Simulation summary

At the MACE-MPA-0 (machine-learned potential) level, NiTi2 (space group P-3m1, #164) shows an atomic volume of 14.8 Å^3/atom. Experimentally, NiTi2 (Fd-3m) has a volume of 15.11 Å³/atom (diffraction).